Simulation summary

Within PET-MAD-S 1.6 (machine-learned potential), BaCdAsH (space group P4/nmm) is found to have a bulk modulus of 37 GPa.
Within DFT-r2SCAN, K3Nb3O12B2 (space group P31m) is found to have a bulk modulus of 125 GPa.
Within DFT-r2SCAN, Ti4V3Mn5 (space group Amm2) is found to have a bulk modulus of 110 GPa.
Within DFT-r2SCAN, MnB4 (space group P21/c) is found to have a bulk modulus of 280 GPa. Measurements on MnB4 (P21/c) find a bulk modulus of 254 GPa (monoclinic, Peierls-distorted, synchrotron powder X-ray diffraction in diamond anvil cell).